First-principles data

Within r²SCAN, sodium calcium iridium oxide (Na2Ca2IrO6) [C2/m] is found to have a mean spins with what they induce (Ir) of 3 μB.
O on P's site in MgGeP2 [I-42d] (in the growth that favours it most) was studied in r2SCAN with HSE06 band edges, where its formation energy with Fermi level at valence band top (charge +1) equals 2.21 eV, its formation energy with Fermi level at valence band top (charge 0) equals 2.66 eV and its formation energy with Fermi level at valence band top (charge -1) equals 3.90 eV.
Within r²SCAN, bismuth magnesium oxide (BiMgO3) [R3] is found to have a highest phonon frequency of 616 cm-1, a highest longitudinal phonon frequency at gamma of 612 cm-1, a mean phonon frequency of 316 cm-1, a Debye temperature of the mean phonon frequency of 605 K, a widest phonon gap of 21 cm-1 and a zero point energy of 58.7 meV/atom.
TiTaS4 [C2/m] was studied in r2SCAN+rVV10, where its interband ε2 (3 eV) equals 3.7 and its interband ε2 (5 eV) equals 9.0.
Within r2SCAN shifted to the HSE06 gap, sodium molybdenum oxide (Na2MoO4) [Fd-3m] is found to have a refractive index at long wavelengths of 1.85, an electronic permittivity of 3.43, a refractive index at 589 nm of 1.89, a Abbe number of 32, an onset of direct absorption at 1 per μm of 6.00 eV and a calculated onset above band gap of 0.02 eV. In the lab, it shows a refractive index of 1.714 (powder, at 589 nm, grain immersion).
Within r²SCAN, the Rh-Bi compound Rh7Bi [Fm-3m] is found to have an absorption of a small sphere in water (400 to 700 nm) of 11 μm²/μm³ and an absorption of a small sphere in water (700 to 1350 nm) of 2.4 μm²/μm³.
A Zn_Ba center in double perovskite MoZnBa2O6 was studied in r2SCAN with HSE06 band edges, where its zero phonon line (electron capture at charge +1) equals 2.67 eV, its relaxation energy (electron capture at charge +1) equals 0.63 eV, its mean phonon energy (electron capture at charge +1) equals 62 meV, its lower bound on the Huang Rhys factor (electron capture at charge +1) equals 10.2, its classical barrier to nonradiative capture (electron capture at charge +1) equals 1.65 eV and its emission peak if radiative (electron capture at charge +1) equals 2.04 eV.
Within optPBE-vdW, Ge2SiC [Pmm2] (+3% biaxial strain in the (001) plane) (remark: doubtful: the k-mesh, or the interpolation on it, may be too coarse) is found to have an energy relative to the unstrained cell of 15.94 meV/atom and a mean in-plane stress, positive in tension of 4.992 GPa.
Within r²SCAN, K2AlI6O18 [R-3] is found to have a field gradient Vzz (K) of 0.93 ×10²¹ V/m², a field gradient's asymmetry (K) of 0.00, a quadrupole coupling size (K) of 1.35 MHz, a highest NQR line (K) of 0.677 MHz, a field gradient Vzz (Al) of -0.12 ×10²¹ V/m² and a field gradient's asymmetry (Al) of 0.00.
Within r²SCAN, epsilon-Fe3C is found to have a colour CIELAB (L*) of 78, a colour CIELAB (a*) of 0.00, a colour CIELAB (b*) of 0.00 and a colour CIELAB (C*) of 0.00.
The (01-15) surface of Y4N3 [R-3m] was studied in r2SCAN+rVV10, where its work function equals 2.76 eV.
amorphous Co61Ga20Zr19 was studied in r²SCAN (remark: a learned potential made the glass), where its density equals 8.17 g/cm³.
Within r²SCAN, the Sc-Co-Bi compound Sc6CoBi2 [P-62m] is found to have an absorption of a small sphere in water (400 to 700 nm) of 15 μm²/μm³ and an absorption of a small sphere in water (700 to 1350 nm) of 5.7 μm²/μm³.
Within DFT-LDA, copper tin chloride (Cu2SnCl6) [R-3] is found to have a calculated smallest direct gap of 0.778 eV.
Within r²SCAN, Heusler Cu2HfAl [Fm-3m] is found to have a resistivity rise at 300 K of 0.35 % per K, a resistivity at 77 K of 2.4 μΩ cm, a resistivity of 8nm wire along best of three axes at 300 K of 22 μΩ cm, a current weighted mean free path at 300 K of 9.3 nm, a Drude lifetime at 300 K of 11 fs and an electronic thermal conductivity by Wiedemann Franz at 300 K of 57 W/(m K).
Cd2GeS4 [I-42m] was studied in vdW-DF-cx, where its mean electron mass equals 0.22 electron masses.
Ga2AgTe3I [Cm] was studied in r2SCAN+SOC, where its valence spin splitting equals 9 meV, its valence spin splitting coefficient α equals 0.57 eV Å, its conduction spin splitting equals 23 meV and its conduction spin splitting coefficient α equals 0.74 eV Å.
Within GGA-PBEsol, ZrPd2Al5 [I4/mmm] (remark: without LO-TO splitting) is found to have a top optical phonon of 331 cm⁻¹.
the Zn-Ga compound Zn5Ga6 [C2/m] was studied in r²SCAN, where its electrons per atom (filled shells, Zn 3d) equals 10, its band centre from the Fermi level (filled shells, Zn 3d) equals -7.71 eV, its electrons per atom (filled shells, Ga 4s) equals 1.4, its band centre from the Fermi level (filled shells, Ga 4s) equals -6.04 eV, its electrons per atom (filled shells, Ga 4p) equals 2.5 and its band centre from the Fermi level (filled shells, Ga 4p) equals -3.72 eV.
A chemically disordered alloy of Cu1.5Ag1.5AsS4 [Pmn21] was studied in r²SCAN, where its mean nearest neighbour distances (Cu–S) equals 2.31 Å and its mean nearest neighbour distances (Ag–S) equals 2.53 Å.
Within r²SCAN, Ir2Am2SrBa3O12 [P-4] is found to have a site moments (Am) of 4.82 μB and a site moments (Ir) of -0.59 μB.
Within r²SCAN, ScTmGe2O7 [C2] is found to have a nearest neighbours (Ge–O) of 1.74 Å, a nearest neighbours (Sc–O) of 2.09 Å and a nearest neighbours (Tm–O) of 2.18 Å.
PtHfSe3Te [P3m1] was studied in HSE06+D3(BJ), where its calculated band gap equals 0.00 eV.
Zr3S4Te2 [P-3m1] (ε_biax = -0.5% in the (0001) plane) was studied in DFT-LDA, where its volume equals 23.2 Å³ per atom.
α-TiY2O5 (evaluated at temperature T = 600 K) was studied in r²SCAN, where its frequency below which heat is carried (50%) equals 65 cm-1 and its frequency below which heat is carried (90%) equals 206 cm-1.
Within r2SCAN+SOC, the Sr-Cd-Bi compound SrCdBi2 [I4/mmm] (remark: The undoped crystal's own electrons and holes change the coefficient by 10 μV/K or more up to 10²⁰ per cm³ at 300 K, up to 10²¹ at 600 K and up to 10²¹ at 900 K, and the second set's often at heavier doping and lower temperature too. Those values, of which some even have their sign reversed, hang on the overlap, and on giving electrons and holes the same relaxation time. r2SCAN can close a real gap. HSE06 gives these bands no gap) is found to have a undoped Seebeck coefficient (300 K) of -90 μV/K, a undoped Seebeck coefficient (600 K) of -85 μV/K and a undoped Seebeck coefficient (900 K) of -75 μV/K.
the Sr-Rh-Bi compound SrRh6Bi4 [P-6m2] was studied in r²SCAN, where its states at the Fermi level equals 0.51 per eV per atom.
indium niobium fluoride (InNbF6) [Fm-3m] was studied in GGA-PBEsol, where its lowest optical phonon at the zone centre (negative if imaginary) equals -30.56 cm⁻¹, its mean electronic relative permittivity equals 2.192, its long-wavelength refractive index (mean over directions) equals 1.481 and its birefringence (extraordinary less ordinary index) equals 0.000.
zirconium sulfide (Zr3S4) [Cmmm] was studied in r²SCAN, where its shear modulus equals 52 GPa and its Young's modulus equals 133 GPa.
YIr4B4 [P42/n] was studied in r2SCAN+SOC (remark: The undoped crystal's own electrons and holes change the coefficient by 10 μV/K or more up to 10²¹ per cm³ at 300 K, up to 10²¹ at 600 K and up to 10²¹ at 900 K, and the second set's often at heavier doping and lower temperature too. Those values hang on the overlap, and on giving electrons and holes the same relaxation time. r2SCAN can close a real gap. HSE06 gives these bands no gap), where its undoped conductivity over relaxation time (a, 300 K) equals 46 ×10¹⁸ per Ω m s, its undoped conductivity over relaxation time (a, 600 K) equals 46 ×10¹⁸ per Ω m s, its undoped conductivity over relaxation time (a, 900 K) equals 47 ×10¹⁸ per Ω m s, its undoped conductivity over relaxation time (c, 300 K) equals 210 ×10¹⁸ per Ω m s, its undoped conductivity over relaxation time (c, 600 K) equals 200 ×10¹⁸ per Ω m s and its undoped conductivity over relaxation time (c, 900 K) equals 200 ×10¹⁸ per Ω m s.
Within r²SCAN, the Nb-Co compound NbCo [Pnma] is found to have a quadrupole coupling size (Co) of 39.4 MHz and a highest NQR line (Co) of 8.31 MHz.
NiSi2 [Fm-3m] (+1.5% biaxial strain in the (110) plane) was studied in MACE-MPA-0 (machine-learned potential) (remark: without LO-TO splitting), where its top optical phonon equals 275 cm⁻¹.